{"formula": "La2AsS", "sg": "P4/mmm, no. 123", "xc": "r2SCAN", "DOS within ~0.2 eV of EF [states/eV per atom]": 0.380, "average vF [10⁵ m/s]": 6.722, "modulus of rigidity (Hill average) [GPa]": 45.09, "VRH Young's modulus [GPa]": 113.1, "C11 [GPa]": 132.8, "C12 [GPa]": 71.83}
{"formula": "Li2GaAlSi2O8·2H2O", "sg": "P21, no. 4", "xc": "HSE06", "calculated smallest direct gap [eV]": 6.47, "calculated fundamental gap including spin–orbit effects [eV]": 6.41}
{"formula": "SiO2", "sg": "Ama2", "xc": "HSE06+BSE", "lowest direct exciton binding energy [eV]": 1.447, "n_BSE(589 nm)": 1.504, "experimental value": "SiO2 (amorphous, fused silica glass): refractive index = 1.458 (at 589 nm); SiO2 (α-quartz, P3121): exciton binding energy = 0.6 eV (single crystal, approximate, absorption edge minus first exciton peak)"}
{"formula": "PbO2", "sg": "Pnma", "xc": "SevenNet-0 (machine-learned potential)", "volume [Å3/atom]": 14.1, "experimental value": "PbO2 (P42/mnm): volume = 13.88 Å³/atom (diffraction)"}
{"formula": "AgGa3As2Se2", "sg": "P-4m2, no. 115", "xc": "r²SCAN + spin-orbit coupling", "remark": "The undoped crystal's own electrons and holes change the coefficient by 10 μV/K or more up to 10¹⁸ per cm³ at 600 K and up to 10¹⁹ at 900 K, and the second set's often at heavier doping and lower temperature too. Those values, of which some even have their sign reversed, hang on the gap, and on giving electrons and holes the same relaxation time. r2SCAN usually makes a gap too narrow. HSE06 gives these bands a gap of 0.87 eV", "S (undoped, 300 K) [μV/K]": -534, "S (undoped, 600 K) [μV/K]": -272, "S (undoped, 900 K) [μV/K]": -185}
{"formula": "MnV5O12", "sg": "C2, no. 5", "xc": "r2SCAN", "local magnetic moment on Mn [Bohr magnetons]": 3.92}
{"formula": "Mg2Cd3S4Te", "sg": "R3m, no. 160", "xc": "PBEsol", "C13 [GPa]": 36.96, "C33 [GPa]": 87.16, "C44 [GPa]": 12.41, "Hill-averaged Poisson ratio": 0.365, "longitudinal wave velocity of the polycrystalline aggregate [km s⁻¹]": 4.256, "transverse sound velocity vt of the polycrystalline aggregate [km s⁻¹]": 1.964}
{"formula": "CaMnF6", "sg": "C2/m, no. 12", "xc": "r²SCAN+U shifted to the HSE06 gap", "refractive index n (λ → ∞)": 1.51, "ion-clamped dielectric constant": 2.28, "refractive index n (λ = 589 nm)": 1.53, "birefringence Δn at long wavelengths": 0.002, "Δn at 589 nm": 0.003, "Abbe number Vd": 40}
{"formula": "ScAg2Si2", "sg": "I4/mmm", "xc": "r2SCAN", "volume [Å3/atom]": 17.4}
{"formula": "Rb2GaPu3O12", "sg": "C2/m", "xc": "r²SCAN+U", "magnetic moment per atom [μ_B/atom]": 0.17}
{"formula": "ScMgB4", "sg": "Immm, no. 71", "xc": "r2SCAN", "average Sc Bader charge [e]": 1.63, "average Mg Bader charge [e]": 1.67, "average B Bader charge [e]": -0.82}
{"formula": "amorphous As11Te50Se39", "xc": "r²SCAN+rVV10", "remark": "a learned potential made the glass; this method failed its lab check; its conductivities tend to be low", "kAF (T = 600 K) [W m-1 K-1]": 0.140}
{"formula": "Ca2LaNbO6", "sg": "Pc, no. 7", "case": "Mg substitutional on La (Mg(La))", "xc": "r²SCAN with HSE06 band edges", "N_unpaired (q = +1)": 0.00, "N_unpaired (q = 0)": 1, "N_unpaired (q = -1)": 0.00}
{"formula": "Li2GeO3", "sg": "Cmc21, no. 36", "xc": "HSE06", "calculated smallest direct gap [eV]": 5.73, "calculated fundamental gap including spin–orbit effects [eV]": 5.67, "experimental value": "optical gap = 6.0 eV"}
{"formula": "CuInBi", "sg": "P63mc, no. 186", "xc": "r2SCAN", "formation energy [eV per atom]": 0.11}
{"formula": "TaMoN(101) surface", "sg": "P4/nmm, no. 129", "case": "outermost layer MoN, subsurface Ta", "xc": "r2SCAN", "work function [eV]": 4.08}
{"formula": "Ni4Ta7VO24", "sg": "P1", "xc": "r²SCAN+U", "formation energy [eV per atom]": -2.69}
{"formula": "Cu2GeTeSe2", "sg": "Cmc21, no. 36", "xc": "AM05", "remark": "doubtful: it includes the strain energy of another functional's geometry", "formation energy [eV per atom]": -0.13}
{"formula": "Na2InGaTe4", "sg": "I-42m", "xc": "TPSSh", "calculated minimum vertical band gap [eV]": 1.289}
{"formula": "VN", "sg": "I41md, no. 109", "case": "free holes", "xc": "HSE06 + spin-orbit coupling", "S (300 K, doping 1e+18 cm⁻³) [μV/K]": 370, "S (300 K, doping 1e+19 cm⁻³) [μV/K]": 194, "S (300 K, doping 1e+20 cm⁻³) [μV/K]": 79, "S (300 K, doping 1e+21 cm⁻³) [μV/K]": 24}
{"formula": "Cu3Au-type PdCu3", "case": "at a pressure of 3 GPa", "xc": "PET-MAD-S 1.6 (machine-learned potential)", "remark": "without LO-TO splitting", "maximum zone-center phonon frequency (no LO-TO splitting) [cm^-1]": 250}
{"formula": "Rh5Cu2SiB2", "sg": "P4/mbm", "xc": "r2SCAN", "principal component of the electric field gradient at the boron site [×10²¹ V/m²]": 0.25, "B quadrupolar asymmetry parameter ηQ": 0.81, "magnitude of CQ(B) [MHz]": 0.247, "max. NQR freq. (B) [MHz]": 0.136}
{"formula": "MgB2C2", "sg": "I4/mcm, no. 140", "xc": "HSE06", "calculated Eg [eV]": 1.51}
{"formula": "MgMn(CO3)2", "sg": "R-3", "case": "(10-11) surface, ending in half a plane of MgO2 over CO, from the bulk band edges", "xc": "HSE06", "surface electron affinity (EA) [eV]": 1.23}